What is the electron affinity of ytterbium? It is zero or negative, since the atom doesn't bind an extra electron.

Chlorine's electron affinity is 349 kJ/mol.

In the gas phase, barium has an electron affinity of 14 kJ/mol as a free atom.

The measured electron affinity of aluminum is 42 kJ/mol.

In the gas phase, palladium has an electron affinity of 54 kJ/mol as a free atom.

The measured electron affinity of thorium is 59 kJ/mol.